Computed values

Rb2NaVF6 (No. 166); r2SCAN+U; energy above the hull (EAH): 0.0 meV per atom; mass per unit volume: 3.96 g cm⁻³ [expt.: Rb2NaVF6 (elpasolite, Fm-3m): density 3.92 g/cm³ (powder)]
ordered TmSI0.5Cl0.5 (No. 25); r2SCAN+rVV10 (remark: 4f levels left out); energy above the hull (EAH): 7 meV per atom; mass per unit volume: 5.42 g cm⁻³; formation energy with SOC: -2.295 eV atom⁻¹
Al2Cr4Se9 (P-3c1); r²SCAN; energy above the hull (EAH): 66 meV per atom; atomisation energy per atom: 3.77 eV atom⁻¹; mass per unit volume: 5.33 g cm⁻³
CePd2Al2 (No. 129); r²SCAN (remark: One compound that might be among its lowest competing phases, CePdAl (from the Materials Project, space group Pmmn, with 42 atoms in its primitive cell), went uncalculated, so the energy above the hull may be too low); energy above the hull (EAH): 5 meV per atom